Computed values

[PBE0] LuBO3 (P-62c): magnetization M = 0.00 Bohr magnetons per atom
[r2SCAN meta-GGA] manganese iridium aluminum boride Mn2Ir5AlB2 (P4/mbm): magnetization M = 0.00 Bohr magnetons per atom
[r2SCAN meta-GGA] intermetallic Mn3Ni (P63/mmc): magnetization M = 0.89 Bohr magnetons per atom
[HISS] intermetallic Au7Co (Fm-3m) (remark: not the ground state): magnetization M = 0.25 Bohr magnetons per atom
[r2SCAN+U] Ra2La3Cu2AmO10 (Amm2): magnetization M = 0.22 Bohr magnetons per atom
[WC] intermetallic Co2NiGa (P4/mmm): magnetization M = 0.74 Bohr magnetons per atom
[r2SCAN+U] lithium scandium vanadium chloride LiScVCl6 (P-31c): magnetization M = 0.33 Bohr magnetons per atom
[r2SCAN meta-GGA] Fe5Co4Ge (C2/m): magnetization M = 2.06 Bohr magnetons per atom
[r2SCAN+U] Cs4Pu3O10 (P-1): magnetization M = 0.47 Bohr magnetons per atom
[r2SCAN meta-GGA] lanthanum nickel oxide La3Ni2O6 (I4/mmm): magnetization M = 0.00 Bohr magnetons per atom
[r2SCAN+U] lithium cobalt oxide Li2CoO3 (C2/m): magnetization M = 0.00 Bohr magnetons per atom
[r2SCAN meta-GGA] chromium thorium nitride CrThN2 (P4/mmm): magnetization M = 0.00 Bohr magnetons per atom
[r2SCAN meta-GGA] intermetallic Hf2Rh3In2 (R-3m): magnetization M = 0.00 Bohr magnetons per atom
[HSE06 hybrid DFT] lutetium protactinium niobium oxide Lu2PaNbO8 (I-4): magnetization M = 0.00 Bohr magnetons per atom
[r2SCAN+rVV10] VPS4 (C2/m): magnetization M = 0.00 Bohr magnetons per atom
[r2SCAN meta-GGA] sodium niobium selenide NaNb6Se8 (I-42m): magnetization M = 0.00 Bohr magnetons per atom
[r2SCAN meta-GGA] intermetallic FeCo4Pd2Pt3 (Pmm2), at p = 10 GPa: magnetization M = 1.29 Bohr magnetons per atom
[r2SCAN+rVV10] TeSO4 (Cc): magnetization M = 0.00 Bohr magnetons per atom
[r2SCAN meta-GGA] Y14Ge4O29F5 (P1): magnetization M = 0.10 Bohr magnetons per atom
[r2SCAN meta-GGA] calcium chromium germanide CaCrGe3 (P63/mmc): magnetization M = 0.00 Bohr magnetons per atom
[DFT (PBEsol)] CuCrCl3Br (P1) (remark: not the ground state): magnetization M = 0.00 Bohr magnetons per atom
[r2SCAN+rVV10] Pu2SbTe (P4/mmm): magnetization M = 2.75 Bohr magnetons per atom
[r2SCAN meta-GGA] Y4O5 (I4cm) (remark: the magnetic order is undecided): magnetization M = 0.11 Bohr magnetons per atom
[r2SCAN meta-GGA] actinium cobalt oxide Ac3CoO6 (Cmc21) (remark: the magnetic order is undecided): magnetization M = 0.40 Bohr magnetons per atom
[HSE06+D3] Y2Cd2(OH)6Cl3F (P21/m): magnetization M = 0.00 Bohr magnetons per atom
[r2SCAN+U] titanium tungsten oxide TiW2O6 (Pmn21): magnetization M = 0.00 Bohr magnetons per atom
[r2SCAN meta-GGA] intermetallic Ti2VIn (Cmcm) (remark: the magnetic order is undecided): magnetization M = 0.46 Bohr magnetons per atom
[r2SCAN+rVV10] indium bismuth telluride InBi2Te (P-3m1): magnetization M = 0.00 Bohr magnetons per atom
[r2SCAN meta-GGA] barium nickel osmium oxide Ba2NiOsO6 (Fm-3m): magnetization M = 0.40 Bohr magnetons per atom [experimental value: Ba2NiOsO6 (P-3m1): saturation moment per atom 0.071 μB (powder, 5 K, SQUID isothermal magnetization)]
[r2SCANh] TlTiWO5F (Ima2): magnetization M = 0.00 Bohr magnetons per atom
[r2SCAN meta-GGA] NdYB2N4 (R32) (remark: 4f moments left out): magnetization M = 0.00 Bohr magnetons per atom
[r2SCAN+U] CaV2(HPO4)(PO4)2 (P21/c): magnetization M = 0.00 Bohr magnetons per atom